We ran r2SCAN on trigonal LiMgInCl6 (P-31c) and found that its energy above hull (E_hull) is 16 meV atom⁻¹, its cohesive energy per atom is 3.29 eV/atom and its density is 2.91 g/cm³. When ZnTe (F-43m) is calculated with r2SCAN+rVV10, the energy above hull (E_hull) is 0.0 meV atom⁻¹, the cohesive energy per atom is 2.63 eV/atom, the density is 5.70 g/cm³ and the formation energy with SOC is -0.525 eV/atom. When it is measured, the cohesive energy is 109 kcal/mol, or 2.36 eV per atom (ZnS type, atomization enthalpy at 298 K, thermochemical cycle), the density is 5.7 g/cm³ (zincblende) and the formation enthalpy is -119.2 kJ/mol, or -0.6177 eV/atom (experimental value from handbooks). When rhombohedral GaRhO3 (R-3) is calculated with r2SCAN, the energy above hull (E_hull) is 70 meV atom⁻¹, the cohesive energy per atom is 4.79 eV/atom and the density is 7.19 g/cm³. When monoclinic C8H14O5 (P2_1) is calculated with r2SCAN+rVV10, the energy above hull (E_hull) is 249 meV atom⁻¹, the cohesive energy per atom is 4.41 eV/atom and the density is 1.53 g/cm³. We ran r2SCAN+rVV10 on AlPoBr (P21/c) and found that its energy above hull (E_hull) is 0.0 meV atom⁻¹, its cohesive energy per atom is 3.27 eV/atom, its density is 5.19 g/cm³ and its formation energy with SOC is -0.646 eV/atom. We ran r2SCAN+U on Li2NiP4O12 (Cc) and found that its energy above hull (E_hull) is 21 meV atom⁻¹ and its density is 2.65 g/cm³. We ran r2SCAN on monoclinic RbPuP2S7 (P2_1/c) and found that its energy above hull (E_hull) is 0.0 meV atom⁻¹, its cohesive energy per atom is 3.88 eV/atom, its density is 3.61 g/cm³ and its formation energy with SOC is -1.011 eV/atom. We ran r2SCAN+rVV10 on triclinic C14H10Co2O10 (P-1) and found that its energy above hull (E_hull) is 298 meV atom⁻¹, its cohesive energy per atom is 5.19 eV/atom and its density is 1.81 g/cm³. When Ca3SnTe4 (P4/mmm) is calculated with r2SCAN+rVV10, the energy above hull (E_hull) is 12 meV atom⁻¹, the cohesive energy per atom is 4.02 eV/atom, the density is 4.85 g/cm³ and the formation energy with SOC is -1.493 eV/atom. When PbHfV2O8 (P-3m1) is calculated with r2SCAN, the energy above hull (E_hull) is 29 meV atom⁻¹, the cohesive energy per atom is 6.10 eV/atom, the density is 5.43 g/cm³ and the formation energy with SOC is -2.635 eV/atom. We ran r2SCAN+U on triclinic Fe2P2O7 (P-1) and found that its energy above hull (E_hull) is 0.0 meV atom⁻¹ and its density is 3.85 g/cm³. When hexagonal Tl3SeI (P6_3/mmc) is calculated with r2SCAN+rVV10, the energy above hull (E_hull) is 38 meV atom⁻¹, the cohesive energy per atom is 2.76 eV/atom, the density is 7.52 g/cm³ and the formation energy with SOC is -0.448 eV/atom. When BaPb2MnSe4 (Cmcm) is calculated with r2SCAN+rVV10, the energy above hull (E_hull) is 49 meV atom⁻¹, the cohesive energy per atom is 3.97 eV/atom, the density is 6.52 g/cm³ and the formation energy with SOC is -1.075 eV/atom. When orthorhombic CsBa2NpO5 (Immm) is calculated with r2SCAN, the energy above hull (E_hull) is 0.0 meV atom⁻¹, the cohesive energy per atom is 5.56 eV/atom, the density is 6.64 g/cm³ and the formation energy with SOC is -2.980 eV/atom. We ran r2SCAN on monoclinic KCm(NH2)4 (C2/c) and found that its energy above hull (E_hull) is 0.0 meV atom⁻¹, its cohesive energy per atom is 3.59 eV/atom, its density is 3.63 g/cm³, its total moment μ_tot is 0.00 μB per formula unit and its formation energy with SOC is -0.557 eV/atom. We ran r2SCAN+rVV10 on triclinic C14H10ClNO3S (P-1) and found that its energy above hull (E_hull) is 288 meV atom⁻¹, its cohesive energy per atom is 5.14 eV/atom and its density is 1.64 g/cm³.